Simulation summary

Crystal & Symmetry & Case & Method & Remark & Magnetic moment [μB/atom] & expt. \\
\hline
tellurium(VI) oxide & P6$_3$22 & - & r2SCAN+rVV10 & - & 0.0 & - \\
FeCoNi$_2$B$_2$ & P-42m & - & PBEsol & the magnetic order is undecided & 0.5 & - \\
gadolinium orthogallate & R-3c & - & HSE06 & - & 1.4 & - \\
Ca1 Na2 Pu1 Se4 & P2/m & - & r2SCAN+rVV10 & - & 0.0 & - \\
Mg$_{13}$Mn & C2/m & - & r²SCAN & - & 0.0 & - \\
carborundum & P6$_3$ & - & HSEsol & - & 0.0 & - \\
AgCuF$_6$ & P312 & - & PBEsol & - & 0.0 & - \\
FeOTe & Pmma & - & r2SCAN+rVV10 & - & 0.0 & - \\
LaCo$_2$In$_9$ & P6/mmm & - & r²SCAN & - & 0.0 & - \\
Sc2MnGeC & P4/mmm & - & r²SCAN & - & 0.0 & - \\
K$_2$MgGeTe$_4$ & I-42m & - & r2SCAN+rVV10 & - & 0.0 & - \\
PuZn$_2$ & Fd-3m & - & r²SCAN & - & 1.9 & - \\
PbAm$_2$O$_2$ & I4/mmm & - & r²SCAN & - & 2.4 & - \\
AgCuF$_3$ & P-1 & - & r²SCAN & - & 0.0 & - \\
Bi$_2$NiPtO$_6$ & R3 & - & r2SCAN+U & - & 0.0 & - \\
BaGd2CuO5 & Pnma & - & r²SCAN & - & 0.0 & - \\
Heusler MnCo$_2$Ge & - & - & r²SCAN & - & 1.3 & saturation moment per atom = 1.25 μB (polycrystal, 4.2 K, magnetisation at 70 kOe) \\
MnMoN2 & Pbcm & - & r²SCAN & - & 0.0 & - \\
Na$_3$FeSn$_3$S$_8$ & R-3m & - & r²SCAN & - & 0.0 & - \\
MoTeO$_6$ & P2$_1$/c & - & r2SCANh & - & 0.0 & - \\
Rh$_6$NiAl$_5$ & Cmmm & (010) facet, film thickness 12.6 Å & PBEsol & - & 0.1 & - \\
Cs$_2$Au$_2$CdBi$_2$ & Ibam & - & r²SCAN & - & 0.0 & - \\
Ta$_{12}$B$_2$N$_5$ & Cm & - & r²SCAN & - & 0.0 & - \\
antimony(III) oxide fluoride & P2$_1$/c & - & r2SCAN+rVV10 & - & 0.0 & - \\
K$_3$SrTe & P4/nmm & - & r²SCAN & - & 0.1 & - \\
Ti$_3$Cu$_2$Ga & P4/mmm & - & r²SCAN & - & 0.0 & - \\
K$_3$V$_2$O$_6$ & I4/mmm & - & r2SCAN+U & - & 0.0 & - \\
K$_2$AgCu$_2$Cl$_6$ & C2/m & - & r2SCAN+U+rVV10 & - & 0.0 & - \\
MnFe$_2$GaN & C2/m & - & r²SCAN & - & 0.0 & - \\
PuGa$_2$ & P6/mmm & - & mTASK & - & 2.0 & - \\
Cu$_4$Ge$_2$HI$_4$Br & P3m1 & - & HSE06+D3 & - & 0.0 & - \\
Nd$_2$ScGe$_2$ & P4/mbm & - & r²SCAN & 4f moments left out & 0.1 & - \\